Simulation summary

r²SCAN run on Ga3Pt2MgCa2 in Cm (remark: metallic, and in good metals electrons carry most of the heat) finished: ratio of bulk modulus to shear modulus = 2.09, longitudinal sound velocity vL = 3.80 km s⁻¹, transverse speed of sound = 2.05 km s⁻¹, average acoustic velocity = 2.29 km s⁻¹, Debye temperature (ΘD) = 251 K, lower limit of lattice thermal conductivity = 0.60 W/(m K)
r²SCAN run on Sc2Mg2Ag2AuZn in P-4m2 (remark: metallic, and in good metals electrons carry most of the heat) finished: ratio of bulk modulus to shear modulus = 2.33, longitudinal sound velocity vL = 4.37 km s⁻¹, transverse speed of sound = 2.28 km s⁻¹, average acoustic velocity = 2.55 km s⁻¹, Debye temperature (ΘD) = 288 K, lower limit of lattice thermal conductivity = 0.71 W/(m K)
HSE06 run on chalcopyrite CdGeAs2, copper replacing cadmium, doped with 12.5% copper finished: calculated largest Eg near the Fermi energy = 0.434 eV, calculated energy gap between occupied and unoccupied states = 0.000 eV [lab value: undoped CdGeAs2 (I-42d): band gap 0.57 eV]
r2SCAN+U run on V2SbO6 in P42nm finished: vanadium 3d occupation number per atom = 3.0, centre of gravity of the occupied V 3d states with respect to the top of the valence band = -3.33 eV, antimony 5s occupation number per atom = 0.7, centre of gravity of the occupied Sb 5s states with respect to the top of the valence band = -9.84 eV, antimony 5p occupation number per atom = 1.0, centre of gravity of the occupied Sb 5p states with respect to the top of the valence band = -6.73 eV
HSE06 run on KTiTaO5 in Pnma finished: calculated minimum direct band gap = 4.92 eV
PBEsol run on PdNiY2As2 in Pmc21, +0.8% strain applied along the [010] axis finished: cell volume per atom = 19 A^3/atom
r2SCAN+rVV10 run on Mg3TeSe2 in Cc finished: cell volume per atom = 28 A^3/atom
r²SCAN run on Be2LiNaP2 in P-3m1, aluminum replacing beryllium, 1-in-8 replacement finished: substitutional energy = 1.1 eV